Computed values

Within r2SCAN, KFeAlH₆ (No. 149) is found to have a volume of 10.4 Å^3/atom.
Zr₅C₃As₂ (No. 166) was studied in r2SCAN, where its volume equals 15.8 Å^3/atom.
Within PBEsol, CrPtF₆ (No. 2) (AFM, alternating (001) planes) is found to have a volume of 12.3 Å^3/atom.
Within PET-OMat-S (machine-learned potential), Mn₃Co₄Ni₅ (No. 25) is found to have a volume of 11.2 Å^3/atom.
MoNi9In2 (P4/mmm) was studied in r2SCAN, where its volume equals 12.2 Å^3/atom.
Within r2SCAN, BaAuSF (No. 67) is found to have a volume of 22.3 Å^3/atom.
MgMn₇S₄Se₄ (No. 156) was studied in r2SCAN (remark: not the ground state), where its volume equals 24.2 Å^3/atom.
Sr₃S₂Se (No. 164) was studied in HSE06, where its volume equals 28.6 Å^3/atom.
Within HSE06+D3, WCl6 (R-3) is found to have a volume of 28.3 Å^3/atom. Experiment gives it a volume of 25.50 Å³/atom (diffraction).
SrCu2O4 (Fmmm) was studied in HSE06+D3, where its volume equals 13.5 Å^3/atom.
Within r2SCAN+rVV10, Sr₂HfS₄ (No. 61) is found to have a volume of 25.7 Å^3/atom.
ordered ZrRhAs₀.₅P₀.₅ (No. 115) was studied in optB88-vdW, where its volume equals 18.6 Å^3/atom.
Within r2SCAN, Ba2CaSbO6 (R-3) is found to have a volume of 15.3 Å^3/atom.
Within r2SCAN, ordered BaSn₀.₅Ge₀.₅O₃ (No. 225) is found to have a volume of 13.0 Å^3/atom.
Hf₂TiInB₄ (No. 187) was studied in PBEsol, where its volume equals 12.1 Å^3/atom.
PbGe3SSe3 (Cm) (-0.75% uniaxial strain along [010]) was studied in r2SCAN+rVV10, where its volume equals 24.0 Å^3/atom.